Calculated properties

crystal; symmetry; system; theory; result; experiment
Cd4P2I3; Pbca; -; DFT-r2SCAN; V/N 29.5 A^3/atom; volume 28.83 Å³/atom (diffraction)
GaAs; P42/mnm; at 600 K; r²SCAN+rVV10; "phonon frequency at which cumulative κ_lat reaches 50% of the total 56 1/cm; phonon frequency at which cumulative κ_lat reaches 90% of the total 121 1/cm"; -